When C12H20OS4 (P-1, No. 2) is calculated with HSE06, the calculated Eg is 3.91 eV.
We ran HSE06 on TiLiB (Cmcm) and found that its calculated Eg is 0.00 eV.
When W2HfS2Se4 (P3m1, No. 156) is calculated with r²SCAN+D3(BJ), the calculated Eg is 0.00 eV.
When KTaSe2 (P63/mmc, No. 194) is calculated with DD-r²SCANH with spin-orbit coupling, the calculated Eg is 1.17 eV.
We ran mTASK on Mg2STe (P3m1, No. 156) (+1.5% biaxial strain in the (0001) plane) and found that its calculated Eg is 4.48 eV.
We ran mBJ on chalcopyrite magnesium germanium diarsenide and found that its calculated Eg is 1.54 eV.
We ran HSE06+D3(BJ) on TiSn3S8 (P3m1, No. 156) (-2% uniaxial strain along [1-100]) and found that its calculated Eg is 1.27 eV.
We ran v2-sregTM on HfSe3 (Cmcm) (+1% biaxial strain in the (010) plane) and found that its calculated Eg is 0.52 eV. When unstrained HfSe3 (ZrSe3 type, P21/m) is measured, the optical gap is 1.02 eV (diffuse reflectance spectroscopy).
When NaMo6Cl13 (P-1) is calculated with r²SCAN+U+rVV10, the calculated Eg is 3.08 eV.
We ran HSE06 on NaAlTe2 (I-42d, No. 122) and found that its calculated Eg is 3.09 eV.
We ran r²SCAN+rVV10 on elemental phosphorus (P) (Amm2, No. 38) and found that its calculated Eg is 1.02 eV. As measured, P (black phosphorus (orthorhombic), Cmce) has a band gap of 0.33 eV (4.4 K, scanning tunneling spectroscopy).
When Cs2Co(SO4)2·6H2O (P21/c) is calculated with HSE06, the calculated Eg is 5.13 eV.
We ran DD-r²SCANH on TeBr3 (Cm, No. 8) and found that its calculated Eg is 3.58 eV.
When Ni6InAs (P4/mmm, No. 123) is calculated with HSE06, the calculated Eg is 0.00 eV.
We ran HSE06 on Ba2Cu2CrF12 (P-1, No. 2) and found that its calculated Eg is 0.51 eV.
We ran HSE06 on BaSrLaO3 (C2/c, No. 15) and found that its calculated Eg is 0.00 eV.
When SrAcGaTiO6 (R3, No. 146) (no spin) is calculated with PBE0, the calculated Eg is 5.71 eV.
We ran HSE06 on Mg4AgPt3Sb4 (P-43m, No. 215) and found that its calculated Eg is 0.00 eV.
We ran r²SCANh on ScIn2AlN4 (Amm2) and found that its calculated Eg is 2.29 eV.
We ran HSE06 on Cs3ThU2O9 (P3m1, No. 156) and found that its calculated Eg is 3.00 eV.
When BaCdCu2P2 (P-3m1, No. 164) (on the lattice of BaMgCu2P2) is calculated with OFR2, the calculated Eg is 0.00 eV.
We ran r2SCAN on a (100) film of Pt2Ag5 (about 9 Å thick ({310} on the underlying cubic axes), with Li for the outermost Ag) and found that its calculated Eg is 0.00 eV.
We ran HSE06 on ErMoO4Cl (C2/m, No. 12) (remark: 4f levels left out) and found that its calculated Eg is 3.76 eV.
When CaPdAg4 (F-43m, No. 216) (+0.5% biaxial strain in the (111) plane) is calculated with r2SCAN, the calculated Eg is 0.00 eV.